PBE gives tetragonal ZnF₂ a volume of 12 Å³/atom. As measured, it has a volume of 11.56 Å³/atom (293 K, diffraction).
r2SCAN+rVV10 gives KCdBi in P4/nmm a bulk modulus of 24 GPa.
PBE predicts that As2 Eu1 Fe2 in #139 has a density of 8.07 g/cm³, an energy above competing phases of -29 meV/atom, a cohesive energy of 4.13 eV/atom and a states at Fermi level of 0.74 per eV per atom.
PBE gives Zr2TaC3 in P-3m1 a volume of 12 Å³/atom.
r²SCAN predicts that Al2 O6 U1 in #136 has a volume of 11 Å³/atom.
PBEsol on HSE06 bands + SOC predicts that As1 Ga1 (P = 8 GPa) has an electron mobility at 300 K (mean over directions) of 303.1 cm²/(V s) and a hole mobility at 300 K (mean over directions) of 553.2 cm²/(V s). Experiment gives As1 Ga1 (F-43m) at ambient pressure an electron mobility of 8000 cm²/(V s) (295 K, Hall mobility) and a hole mobility of 400 cm²/(V s) (300 K, handbook's upper value for pure samples).
a calculation of effective masses (r2SCAN on HSE06's structure, without spin-orbit coupling) predicts that alpha-LiGaO2 in R-3m has a hole mass in the lightest direction of 1.39 mₑ, a hole mass in the heaviest direction of 1.66 mₑ, a holes' distance to the next band at their edge of 1.03 eV, an electrons' least distance to the next band, among the states near their edge of 2.92 eV and a holes' least distance to the next band, among the states near their edge of 0.10 eV.
r²SCAN predicts that GdPt2Si in Pnma has a largest atomic moment of 7.05 μB, a magnetisation of 1.18 T, a size of the spin polarisation at Fermi level of 19 % and a lead of parallel spins over the best other order of 6 meV per magnetic atom.
r²SCAN gives Al3 Ba2 Mg14 in #166 a calculated band gap of 0.0 eV.
GW (G₀W₀@PBE) gives cubic BaTiO3 in Pm-3m a calculated smallest direct gap of 3.168 eV. Experiment gives it a band gap of 3.41 eV (thermal gap from high-temperature equilibrium conductivity (above 600 C), conductivity minimum vs PO2).
PBEsol gives GaBP2 in P-4m2 (at 4.5 GPa) (remark: doubtful: the gap is so narrow that the bands may be crossed or inverted) a calculated smallest direct gap of 0.544 eV.
HSE06@PBE predicts that Ga1 Ge1 H1 Sr1 in #156 ((0001) in-plane biaxial strain of +1.5%, no out-of-plane cell relaxation) has a calculated smallest direct gap of 0.842 eV.
HSE06 predicts that BaCaSe2 in R-3m has a calculated band gap of 2.7 eV.
a fit to the RPA's screening (on r2SCAN's bands) gives Cs1 Cu1 O1 in #63 an inverse range of the screening of 1.17 Å⁻¹.
r2SCAN+rVV10 predicts that MgZnGe2O6 in R3 (+1.6% uniaxial strain along [0001]) has a calculated smallest direct gap of 3.665 eV.
PBE predicts that Be4 Mn1 V1 in #216 has a net magnetic moment of 0.0 μB/atom.
HSE06 gives Hg1 Te5 Zn4 in #82 a calculated least direct gap of 1.78 eV.
r²SCAN predicts that B4 Cr1 Ni3 in #6 has a largest atomic moment of 0.33 μB, a magnetisation of 0.06 T and a size of the spin polarisation at Fermi level of 39 %.
LAK predicts that B1 TaC (remark: doubtful) has a density of states within about 0.4 eV of the Fermi level of 0.278 states/eV per atom.
PET-OMAD-S (machine-learned potential) gives chalcopyrite ZnSnAs₂ a shear modulus (Hill average) of 28.91 GPa, a Young's modulus (Hill average) of 74.40 GPa, an elastic constant C11 of 82.01 GPa, an elastic constant C12 of 45.38 GPa, an elastic constant C13 of 45.87 GPa and an elastic constant C33 of 85.09 GPa. Measurements on it find a Young's modulus of 98 GPa.
PBEsol gives half-Heusler MgNiBi in F-43m a phonon-limited resistivity at 300 K along the best direction of 9.82 μΩ cm, a ratio of the highest to the lowest resistivity by direction of 1.00, a phonon-limited resistivity at 77 K by Ziman's formula of 1.66 μΩ cm, a rise of the phonon-limited resistivity with temperature at 300 K of 0.36 % per K, a Drude lifetime of the electrons at 300 K of 15.7 fs and a plasma energy in PBEsol of 5.63 eV.
r²SCAN predicts that Bi1 Na1 Nb2 S4 in #166 (wavelength: 633, thickness: 10) has a least plasma energy over polarisations of 0.83 eV, a width of the clear window above the lowest plasmon of 0.00 eV, a reflectance at 633 nm of 43 %, a plasmonic quality −ε1/ε2 at 633 nm of 0.00, a lightness L* of 69 and a redness a* of 5.
r²SCAN predicts that Sc3IF8 in P4/mmm has a density of 3.06 g/cm³, an energy above competing phases of 26 meV/atom and a cohesive energy of 5.62 eV/atom.
G₀W₀@r2SCAN gives Rb2Sn2O3 in R-3m (start: r²SCAN) a least direct gap by G0W0 from r2SCAN of 2.41 eV and an excess of the least direct gap over the band gap by G0W0 from r2SCAN of 0.00 eV.